Within DFT-r2SCAN, GaPtNb [F4̄3m] is found to have a centre of the most intense infrared absorption band of 213 cm⁻¹, an intensity of the strongest IR band of 908 km/mol, a summed IR intensity ΣI_IR of 923 km/mol and a maximum polar-mode LO frequency ω_LO of 240 cm⁻¹.
Within r2SCAN+rVV10, non-crystalline (La₂O₃)₀.₄₄₄(TiO₂)₀.₄₂₁(Al₂O₃)₀.₀₆(HfO₂)₀.₀₇₅ (remark: a learned potential made the glass; this method failed its lab check; its conductivities tend to be low) is found to have an Allen–Feldman thermal conductivity κ_AF at T = 100 K of 0.406 W/m-K, an Allen–Feldman thermal conductivity κ_AF at T = 150 K of 0.549 W/m-K, an Allen–Feldman thermal conductivity κ_AF at T = 200 K of 0.650 W/m-K, an Allen–Feldman thermal conductivity κ_AF at T = 250 K of 0.720 W/m-K, an Allen–Feldman thermal conductivity κ_AF at T = 400 K of 0.828 W/m-K and an Allen–Feldman thermal conductivity κ_AF at T = 500 K of 0.860 W/m-K.
Within DFT-r2SCAN, hexagonal La₂O₂S is found to have an O NQCC (absolute value) of 0.648 MHz, a max. NQR freq. (O) of 0.194 MHz, a V_zz at the S nucleus of 1.16 ×10²¹ V/m², an EFG asymmetry parameter η at the S site of 0.00, a S NQCC (absolute value) of 1.95 MHz and a max. NQR freq. (S) of 0.975 MHz.
Within r2SCAN+SOC, AgVS2 [P-6m2] is found to have an orbital moment per V atom (M ∥ a) of -0.011 μB and an orbital moment μ_L of V with magnetisation parallel to [120] of -0.007 μB.
Within PET-MAD-S 1.6 (machine-learned potential), LuNaS₂ [R3̄m] ((0001) biaxial strain, ε = +1.5%) is found to have a V/N of 22.0 Å³/atom. When unstrained LuNaS2 (R-3m) is measured, the volume is 21.69 Å³/atom (300 K, diffraction).
Within r2SCAN+rVV10, NpBr₄F [I4/m] is found to have a mean atoms-in-molecules (AIM) charge on Np of 2.32 e, a mean atoms-in-molecules (AIM) charge on Br of -0.40 e and a mean atoms-in-molecules (AIM) charge on F of -0.73 e.
Within DFT-r2SCAN, Ga₆IrNi₅ [C2/m] is found to have an interband ε_2 at 0.5 eV of 91, an interband ε_2 at 0.75 eV of 40, an interband ε_2 at 1 eV of 20, an interband ε_2 at 1.25 eV of 12, an interband ε_2 at 1.5 eV of 9.4 and an interband ε_2 at 2 eV of 11.
Ca5Hg3 [I4/mcm] was studied in DFT-r2SCAN, where its G-modulus equals 9 GPa and its E-modulus equals 25 GPa.